Calculated properties

| Formula | Symmetry | Functional | Remark | Result | measured |
|---|---|---|---|---|---|
| PbZrO3 | P4mm, #99 | DFT (r2SCAN) | - | dE_g/dP 5.8 meV/GPa; calculated V(dE_g/dV) -0.75 eV; calculated derivative of the smallest direct gap with respect to ln V 1.13 eV; bulk modulus under hydrostatic loading 129 GPa | PbZrO3 (orthorhombic (I), Pbam): bulk modulus 154 GPa (K0' fixed at 4, Birch-Murnaghan fit, X-ray diffraction) |
| Tl2PtCl6 | Fm-3m, #225 | r²SCAN+rVV10 | - | dE_g/dP -121 meV/GPa; calculated V(dE_g/dV) 3.00 eV; calculated derivative of the smallest direct gap with respect to ln V 2.89 eV; bulk modulus under hydrostatic loading 24.8 GPa | - |
| Cs4IrO4 | C2/m, #12 | DFT (r2SCAN) | - | dE_g/dP -26.1 meV/GPa; calculated V(dE_g/dV) 0.65 eV; calculated derivative of the smallest direct gap with respect to ln V 0.40 eV; volume dependence of the magnetic moment, ∂ln m/∂ln V 0.06; bulk modulus under hydrostatic loading 24.8 GPa | - |
| BaCo(CO3)2 | P-1, #2 | r²SCAN+U | - | dE_g/dP -3.3 meV/GPa; calculated V(dE_g/dV) 0.23 eV; calculated derivative of the smallest direct gap with respect to ln V 0.23 eV; volume dependence of the magnetic moment, ∂ln m/∂ln V 0.02; bulk modulus under hydrostatic loading 69.1 GPa | - |
| SrZnF6 | P-1 | DFT (r2SCAN) | - | dE_g/dP -63.9 meV/GPa; calculated V(dE_g/dV) 2.05 eV; calculated derivative of the smallest direct gap with respect to ln V 3.32 eV; volume dependence of the magnetic moment, ∂ln m/∂ln V 0.04; bulk modulus under hydrostatic loading 32.1 GPa | - |
| GaGeBr | Cmcm, #63 | r²SCAN+rVV10 | - | dE_g/dP 45.0 meV/GPa; calculated V(dE_g/dV) -1.04 eV; calculated derivative of the smallest direct gap with respect to ln V -1.04 eV; bulk modulus under hydrostatic loading 23.0 GPa | - |
| K2MoS4 | Pnma, #62 | r²SCAN+rVV10 | - | dE_g/dP -77.6 meV/GPa; calculated V(dE_g/dV) 1.57 eV; calculated derivative of the smallest direct gap with respect to ln V 1.57 eV; bulk modulus under hydrostatic loading 20.3 GPa | - |
| Na2SbF5 | P212121, #19 | DFT (r2SCAN) | - | dE_g/dP -7.5 meV/GPa; calculated V(dE_g/dV) 0.16 eV; calculated derivative of the smallest direct gap with respect to ln V 0.21 eV; bulk modulus under hydrostatic loading 21.1 GPa | - |
| BaZnCoF6 | C2/c | r²SCAN+U | - | dE_g/dP -9.5 meV/GPa; calculated V(dE_g/dV) 0.62 eV; calculated derivative of the smallest direct gap with respect to ln V 0.52 eV; volume dependence of the magnetic moment, ∂ln m/∂ln V -0.01; bulk modulus under hydrostatic loading 65.4 GPa | - |
| CuInO(PO4) | Pnma, #62 | DFT (r2SCAN) | - | dE_g/dP 6.0 meV/GPa; calculated V(dE_g/dV) -0.86 eV; calculated derivative of the smallest direct gap with respect to ln V -0.88 eV; volume dependence of the magnetic moment, ∂ln m/∂ln V 0.00; bulk modulus under hydrostatic loading 142 GPa | - |
| Ba5Fe3F19 | I4/m | r²SCAN+U | - | dE_g/dP -74.5 meV/GPa; calculated V(dE_g/dV) 3.99 eV; calculated derivative of the smallest direct gap with respect to ln V 4.01 eV; volume dependence of the magnetic moment, ∂ln m/∂ln V 0.01; bulk modulus under hydrostatic loading 53.5 GPa | - |
| SrPt(SO4)2 | C2/m, #12 | DFT (r2SCAN) | - | dE_g/dP -9.5 meV/GPa; calculated V(dE_g/dV) 0.28 eV; calculated derivative of the smallest direct gap with respect to ln V 0.26 eV; bulk modulus under hydrostatic loading 29.4 GPa | - |
| ZnGaF6 | R-3, #148 | DFT (r2SCAN) | - | dE_g/dP -9.4 meV/GPa; calculated V(dE_g/dV) 0.32 eV; calculated derivative of the smallest direct gap with respect to ln V 0.83 eV; volume dependence of the magnetic moment, ∂ln m/∂ln V 0.02; bulk modulus under hydrostatic loading 33.6 GPa | - |
| ZnMnCr4Se8 | F-43m | DFT (r2SCAN) | - | dE_g/dP 16.0 meV/GPa; calculated V(dE_g/dV) -1.23 eV; calculated derivative of the smallest direct gap with respect to ln V -1.50 eV; volume dependence of the magnetic moment, ∂ln m/∂ln V 0.36; bulk modulus under hydrostatic loading 76.6 GPa | - |
| Sr3Ir2O7 | P2/c, #13 | DFT (r2SCAN) | - | dE_g/dP -10.7 meV/GPa; calculated V(dE_g/dV) 1.63 eV; calculated derivative of the smallest direct gap with respect to ln V 1.36 eV; volume dependence of the magnetic moment, ∂ln m/∂ln V 2.96; bulk modulus under hydrostatic loading 152 GPa | Sr3Ir2O7 (I4/mmm): bulk modulus 157 GPa (298 K, synchrotron powder XRD in diamond anvil cell) |
| CsNdS2 | P63/mmc, #194 | r²SCAN+rVV10 | 4f levels left out | dE_g/dP -35.2 meV/GPa; calculated V(dE_g/dV) 1.55 eV; calculated derivative of the smallest direct gap with respect to ln V 2.20 eV; bulk modulus under hydrostatic loading 44.0 GPa | - |
| Rb5Fe3O6 | I-42d, #122 | r²SCAN+U | - | dE_g/dP 90.4 meV/GPa; calculated V(dE_g/dV) -3.76 eV; calculated derivative of the smallest direct gap with respect to ln V -3.53 eV; volume dependence of the magnetic moment, ∂ln m/∂ln V 0.07; bulk modulus under hydrostatic loading 41.6 GPa | - |
| Ti2VO6 | Pnnm, #58 | r²SCAN+U | - | dE_g/dP -9.7 meV/GPa; calculated V(dE_g/dV) 1.48 eV; calculated derivative of the smallest direct gap with respect to ln V 0.92 eV; volume dependence of the magnetic moment, ∂ln m/∂ln V 0.34; bulk modulus under hydrostatic loading 153 GPa | - |
| Ba3Sc2O6 | I4/mmm, #139 | DFT (r2SCAN) | - | dE_g/dP 10.6 meV/GPa; calculated V(dE_g/dV) -1.08 eV; calculated derivative of the smallest direct gap with respect to ln V -1.08 eV; bulk modulus under hydrostatic loading 102 GPa | - |
| YCr2MoO6 | R3, #146 | r²SCAN+U | - | dE_g/dP 21.8 meV/GPa; calculated V(dE_g/dV) -3.91 eV; calculated derivative of the smallest direct gap with respect to ln V -1.98 eV; volume dependence of the magnetic moment, ∂ln m/∂ln V 0.26; bulk modulus under hydrostatic loading 180 GPa | - |
| C3H6Cl4CuN2O | P21/c, #14 | r²SCAN+rVV10 | - | dE_g/dP -88.2 meV/GPa; calculated V(dE_g/dV) 1.56 eV; calculated derivative of the smallest direct gap with respect to ln V 1.59 eV; volume dependence of the magnetic moment, ∂ln m/∂ln V 0.06; bulk modulus under hydrostatic loading 17.6 GPa | - |
| Sr2VO(AsO4)2 | Cc | r²SCAN+U | - | dE_g/dP -46.2 meV/GPa; calculated V(dE_g/dV) 4.25 eV; calculated derivative of the smallest direct gap with respect to ln V 4.23 eV; volume dependence of the magnetic moment, ∂ln m/∂ln V 0.27; bulk modulus under hydrostatic loading 91.9 GPa | - |
| RbRhSe2 | R-3m | DFT (r2SCAN) | - | dE_g/dP 14.9 meV/GPa; calculated V(dE_g/dV) -0.85 eV; calculated derivative of the smallest direct gap with respect to ln V -0.60 eV; bulk modulus under hydrostatic loading 57.0 GPa | - |
| Zn3BeS4 | P-43m | DFT (r2SCAN) | - | dE_g/dP 64.4 meV/GPa; calculated V(dE_g/dV) -5.34 eV; calculated derivative of the smallest direct gap with respect to ln V -5.34 eV; bulk modulus under hydrostatic loading 82.9 GPa | - |
| Zr6CI12 | R-3 | r²SCAN+rVV10 | - | dE_g/dP -8.3 meV/GPa; calculated V(dE_g/dV) 0.17 eV; calculated derivative of the smallest direct gap with respect to ln V 0.21 eV; bulk modulus under hydrostatic loading 20.5 GPa | - |
| Ca2CoWO6 | R3, #146 | r²SCAN+U | - | dE_g/dP -42.7 meV/GPa; calculated V(dE_g/dV) 5.41 eV; calculated derivative of the smallest direct gap with respect to ln V 3.61 eV; volume dependence of the magnetic moment, ∂ln m/∂ln V 0.01; bulk modulus under hydrostatic loading 127 GPa | - |
| Sc3Cu3Sb4 | I-43d, #220 | DFT (r2SCAN) | - | dE_g/dP 7.4 meV/GPa; calculated V(dE_g/dV) -0.64 eV; calculated derivative of the smallest direct gap with respect to ln V -1.38 eV; bulk modulus under hydrostatic loading 86.9 GPa | - |
| LiHo3Ge2O8F2 | C2/c, #15 | DFT (r2SCAN) | 4f levels left out | dE_g/dP 30.4 meV/GPa; calculated V(dE_g/dV) -3.31 eV; calculated derivative of the smallest direct gap with respect to ln V -3.31 eV; bulk modulus under hydrostatic loading 109 GPa | - |
| MgCdSi2P4 | I-4, #82 | DFT (r2SCAN) | - | dE_g/dP -26.7 meV/GPa; calculated V(dE_g/dV) 2.16 eV; calculated derivative of the smallest direct gap with respect to ln V 2.16 eV; bulk modulus under hydrostatic loading 80.9 GPa | - |
| Cs3Y2(NH2)9 | R-3c, #167 | DFT (r2SCAN) | - | dE_g/dP 255 meV/GPa; calculated V(dE_g/dV) -4.53 eV; calculated derivative of the smallest direct gap with respect to ln V -4.53 eV; bulk modulus under hydrostatic loading 17.7 GPa | - |
| Cs2Pt3S4 | Fmmm | r²SCAN+rVV10 | - | dE_g/dP -26.5 meV/GPa; calculated V(dE_g/dV) 0.70 eV; calculated derivative of the smallest direct gap with respect to ln V 1.35 eV; bulk modulus under hydrostatic loading 26.4 GPa | - |
| SrAg3Ti4O12 | Im-3, #204 | DFT (r2SCAN) | - | dE_g/dP -0.7 meV/GPa; calculated V(dE_g/dV) 0.15 eV; calculated derivative of the smallest direct gap with respect to ln V 0.31 eV; volume dependence of the magnetic moment, ∂ln m/∂ln V 0.34; bulk modulus under hydrostatic loading 208 GPa | - |